{"compound": "Li2Mg3Ge2", "space_group": "Ibam", "method": "r2SCAN meta-GGA", "density [g/cm³]": 2.91, "energy above competing phases [meV/atom]": 19, "cohesive energy [eV/atom]": 2.64}
{"compound": "LaAl", "space_group": "Cmcm", "system": "at the lattice parameters of LaGa", "method": "DFT (PBEsol)", "mean distance to the nearest neighbour [Å]": 2.882, "mean distance from the Al site to its 2 nearest neighbours [Å]": 2.564}
{"compound": "GdCuGa3", "space_group": "I4mm", "method": "r2SCAN meta-GGA", "density [g/cm³]": 8.03, "energy above competing phases [meV/atom]": -31, "cohesive energy [eV/atom]": 3.82, "states at Fermi level [per eV per atom]": 0.23}
{"compound": "Ti2WAl5", "space_group": "P4/mmm", "method": "EAM (force field)", "lowest optical phonon at the zone centre (negative if imaginary) [cm⁻¹]": 86.08}
{"compound": "SrCaScRuO6", "space_group": "R3", "method": "HSE03", "largest spin moment on one atom [μB]": 2.166}
{"compound": "Mo2O6·H2O", "space_group": "R3", "method": "r2SCAN+rVV10", "lowest optical vibration [cm⁻¹]": 33, "highest vibration at Γ, with the longitudinal shift [cm⁻¹]": 3501}
{"compound": "Zr4MoSb", "space_group": "P-3m1", "method": "r2SCAN meta-GGA", "computed band gap [eV]": 0.00}
{"compound": "Re2Ni2Ir", "space_group": "Cmcm", "method": "r2SCAN meta-GGA", "magnetic moment [μB/atom]": 0.00}
{"compound": "Te2Se", "space_group": "C2", "method": "r2SCAN+rVV10", "computed band gap [eV]": 0.53}
{"compound": "β-LiAl", "space_group": "Fd-3m", "system": "+2% uniaxial strain along [110], other dimensions held", "method": "r2SCAN meta-GGA", "remark": "doubtful: the k-mesh, or the interpolation on it, may be too coarse", "resistivity at 300 K [μΩ cm]": 35.8, "experimental value": "unstrained LiAl (Fd-3m): resistivity = 21 μΩ cm (295 K)"}
{"compound": "hcp cadmium", "method": "DFT (PBE)", "mean Fermi velocity [10⁵ m/s]": 13.38}
{"compound": "rock-salt SrS", "space_group": "Fm-3m", "method": "HSE06 hybrid DFT", "computed band gap [eV]": 3.47, "experimental value": "band gap = 4.3 eV (face-centred cubic)"}